When SbP₅ (Cm, monoclinic) is calculated with r2SCAN, the refractive indices for light polarised (at θ = 21° from z and φ = 0° from x) is 3.186, the refractive indices for light polarised (along b) is 3.529 and the refractive indices for light polarised (at θ = 69° from z and φ = 180° from x) is 3.687. In experiments on CdSe0.25S0.75 (alloy, P63mc), the refractive index is 2.32 (film, transmission). We ran r2SCAN on Cd4SeS3 (R3m) and found that its refractive indices for light polarised (across c) is 2.403 and its refractive indices for light polarised (along c) is 2.394. When NaYB₄H₁₆ (C222₁, orthorhombic) is calculated with r2SCAN, the refractive indices for light polarised (along a) is 1.532, the refractive indices for light polarised (along b) is 1.523 and the refractive indices for light polarised (along c) is 1.524. Experiment gives NdPO4 (monazite, P21/c) a refractive index of 1.793 (at 589 nm, least principal value, natural mineral). We ran r2SCAN on hexagonal NdPO₄ and found that its refractive indices for light polarised (across c) is 1.631 and its refractive indices for light polarised (along c) is 1.732. We ran r2SCAN on SnRhTi (Cm, monoclinic) and found that its refractive indices for light polarised (at θ = 20° from z and φ = 0° from x) is 4.930, its refractive indices for light polarised (along b) is 5.001 and its refractive indices for light polarised (at θ = 70° from z and φ = 180° from x) is 5.085. We ran r2SCAN on Be₂GeSiAs₄ (I-4, tetragonal) and found that its refractive indices for light polarised (across c) is 3.224 and its refractive indices for light polarised (along c) is 3.224. We ran r2SCAN on Be₂ZnTe₃ (Cc, monoclinic) and found that its refractive indices for light polarised (at θ = 37° from z and φ = 180° from x) is 2.676, its refractive indices for light polarised (along b) is 2.689 and its refractive indices for light polarised (at θ = 53° from z and φ = 0° from x) is 2.695.